Computed values

| crystal | space group | case | measured | theory | remark | result |
|---|---|---|---|---|---|---|
| tetragonal NbTiMo | I4mm, #107 | - | - | PBEsol | doubtful: the cell is unstable against strain in DFT | stiffness matrix element C11 269.6 GPa; stiffness matrix element C12 122.8 GPa; stiffness matrix element C13 128.0 GPa; stiffness matrix element C33 254.9 GPa; stiffness matrix element C44 -35.58 GPa |
| rhombohedral NaAs₃ | R-3m, #166 | - | - | LDA | doubtful: the cell is unstable against strain in DFT | stiffness matrix element C11 12.62 GPa; stiffness matrix element C12 29.89 GPa; stiffness matrix element C13 19.44 GPa; stiffness matrix element C33 39.22 GPa; stiffness matrix element C44 1.43 GPa |
| cubic PdTi | Pm-3m, #221 | cell parameters taken from CoTi | - | EAM (force field) | - | stiffness matrix element C11 276.8 GPa; stiffness matrix element C12 292.8 GPa; stiffness matrix element C44 135.7 GPa |
| tetragonal RhPtIr₂ | P4/mmm, #123 | - | - | PET-OMat-S (machine-learned potential) | doubtful: the cell is unstable against strain in DFT | stiffness matrix element C11 213.3 GPa; stiffness matrix element C12 357.9 GPa; stiffness matrix element C13 192.6 GPa; stiffness matrix element C33 547.9 GPa; stiffness matrix element C44 159.2 GPa |
| hexagonal HfGa₂ | P6/mmm, #191 | - | - | PBEsol | doubtful: the cell is unstable against strain in DFT | stiffness matrix element C11 163.2 GPa; stiffness matrix element C12 71.02 GPa; stiffness matrix element C13 136.5 GPa; stiffness matrix element C33 89.42 GPa; stiffness matrix element C44 70.08 GPa |
| W | P6/mmm | - | - | PBEsol | doubtful: the cell is unstable against strain in DFT | stiffness matrix element C11 356.8 GPa; stiffness matrix element C12 351.6 GPa; stiffness matrix element C13 133.8 GPa; stiffness matrix element C33 691.1 GPa; stiffness matrix element C44 -87.24 GPa |
| rock-salt NaF | Fm-3m | - | C11 97 GPa | SCAN | - | stiffness matrix element C11 116.0 GPa |
| fcc platinum | - | - | C11 347 GPa (cubic, single crystal, 298 K), C12 251 GPa (fcc), C44 76 GPa (fcc) | GFN1-xTB (tight binding) | - | stiffness matrix element C11 197.8 GPa; stiffness matrix element C12 192.5 GPa; stiffness matrix element C44 -33.41 GPa |
| trigonal yttrium oxide | P-3m1, #164 | cell parameters taken from Gd₂O₃ | - | PET-OMat-S (machine-learned potential) | - | stiffness matrix element C11 191.2 GPa; stiffness matrix element C12 97.94 GPa; stiffness matrix element C13 70.99 GPa; stiffness matrix element C33 134.6 GPa; stiffness matrix element C44 58.97 GPa |
| B2 CuPd | Pm-3m | - | - | EAM (force field) | - | stiffness matrix element C11 126.6 GPa; stiffness matrix element C12 146.1 GPa; stiffness matrix element C44 80.21 GPa |
| tetragonal LiNiBC | P4/nmm, #129 | - | - | r²SCAN | doubtful: the cell is unstable against strain in DFT | stiffness matrix element C11 60.08 GPa; stiffness matrix element C12 110.8 GPa; stiffness matrix element C13 74.68 GPa; stiffness matrix element C33 110.4 GPa; stiffness matrix element C44 -72.95 GPa |
| cubic Cd₂AuSn | F-43m, #216 | - | - | PET-OMAD-S (machine-learned potential) | doubtful: the cell is unstable against strain in DFT | stiffness matrix element C11 65.52 GPa; stiffness matrix element C12 79.63 GPa; stiffness matrix element C44 3.60 GPa |
| tetragonal PbZn₂S₂Se | I-4m2, #119 | - | - | PBEsol | doubtful: the cell is unstable against strain in DFT | stiffness matrix element C11 83.52 GPa; stiffness matrix element C12 30.19 GPa; stiffness matrix element C13 51.38 GPa; stiffness matrix element C33 89.26 GPa; stiffness matrix element C44 -71.74 GPa |
| cubic LaAl₆ | Pm-3m, #221 | - | - | MACE-MPA-0 (machine-learned potential) | doubtful: the cell is unstable against strain in DFT | stiffness matrix element C11 57.98 GPa; stiffness matrix element C12 25.33 GPa; stiffness matrix element C44 -35.21 GPa |
| cubic silver sulfide | Pn-3m, #224 | - | - | PBEsol | - | stiffness matrix element C11 54.50 GPa; stiffness matrix element C12 54.39 GPa; stiffness matrix element C44 -1.48 GPa |
| cubic Ag₃VSe₄ | I-43m, #217 | - | - | PET-MAD-S 1.6 (machine-learned potential) | doubtful: the cell is unstable against strain in DFT | stiffness matrix element C11 43.25 GPa; stiffness matrix element C12 50.72 GPa; stiffness matrix element C44 5.95 GPa |
| fcc platinum hydride | - | - | - | PET-OMat-S (machine-learned potential) | doubtful: the cell is unstable against strain in DFT | stiffness matrix element C11 109.8 GPa; stiffness matrix element C12 173.1 GPa; stiffness matrix element C44 -34.45 GPa |
| rhombohedral Ti₃CN | R3m, #160 | - | - | PBEsol | doubtful: the cell is unstable against strain in DFT | stiffness matrix element C11 407.4 GPa; stiffness matrix element C12 82.29 GPa; stiffness matrix element C13 87.13 GPa; stiffness matrix element C33 376.7 GPa; stiffness matrix element C44 -93.36 GPa |
| tetragonal CaCrS₄ | I4₁/amd, #141 | - | - | PET-OMAD-S (machine-learned potential) | - | stiffness matrix element C11 60.77 GPa; stiffness matrix element C12 11.43 GPa; stiffness matrix element C13 22.95 GPa; stiffness matrix element C33 88.78 GPa; stiffness matrix element C44 6.53 GPa |
| Ru4GeSi | P-6m2 | - | - | PET-OMat-S (machine-learned potential) | - | stiffness matrix element C11 185.6 GPa; stiffness matrix element C12 336.0 GPa; stiffness matrix element C13 184.1 GPa; stiffness matrix element C33 317.8 GPa; stiffness matrix element C44 23.89 GPa |
| tetragonal NaMgGe | P4/nmm, #129 | - | - | r²SCAN | doubtful: the cell is unstable against strain in DFT | stiffness matrix element C11 24.14 GPa; stiffness matrix element C12 35.68 GPa; stiffness matrix element C13 25.50 GPa; stiffness matrix element C33 50.13 GPa; stiffness matrix element C44 16.18 GPa |
| hexagonal MgBi₂ | P6/mmm, #191 | cell parameters taken from AgBi₂ | - | PBE | - | stiffness matrix element C11 64.86 GPa; stiffness matrix element C12 73.08 GPa; stiffness matrix element C13 21.78 GPa; stiffness matrix element C33 142.4 GPa; stiffness matrix element C44 0.61 GPa |
| trigonal AgCuIn₂ | P3m1, #156 | - | - | SevenNet-0 (machine-learned potential) | - | stiffness matrix element C11 52.45 GPa; stiffness matrix element C12 50.88 GPa; stiffness matrix element C13 53.86 GPa; stiffness matrix element C33 73.76 GPa; stiffness matrix element C44 0.27 GPa |
| rhombohedral rubidium azide | R-3m, #166 | - | - | SevenNet-l3i5+D3(BJ) (machine-learned potential) | - | stiffness matrix element C11 25.47 GPa; stiffness matrix element C12 17.69 GPa; stiffness matrix element C13 17.71 GPa; stiffness matrix element C33 43.99 GPa; stiffness matrix element C44 -3.24 GPa |